Computed values

| Compound | Symmetry | System | Functional | Remark | Result | measured |
|---|---|---|---|---|---|---|
| Li2NiIO6 | R3 | - | r2SCAN+U | the magnetic order is undecided | net spin moment 0.10 μ_B/atom | - |
| sodium iron arsenide | P4/nmm | - | PET-OMAD-S (machine-learned potential) | - | incompressibility 48 GPa | bulk modulus 52.3 GPa (powder, synchrotron X-ray diffraction below 2.1 GPa) |
| tetragonal rutile tin(IV) oxide | - | +1.5% isotropic strain within the (001) plane | DFT-PBE | - | hole conductivity effective mass (directional harmonic mean) 1.488 mₑ; strain energy Es 4.347 meV/atom; average in-plane stress (tensile positive) 3.837 GPa | - |
| antifluorite disodium sulfide | - | - | HSE06@PBE | - | calculated lowest direct bandgap 3.498 eV | - |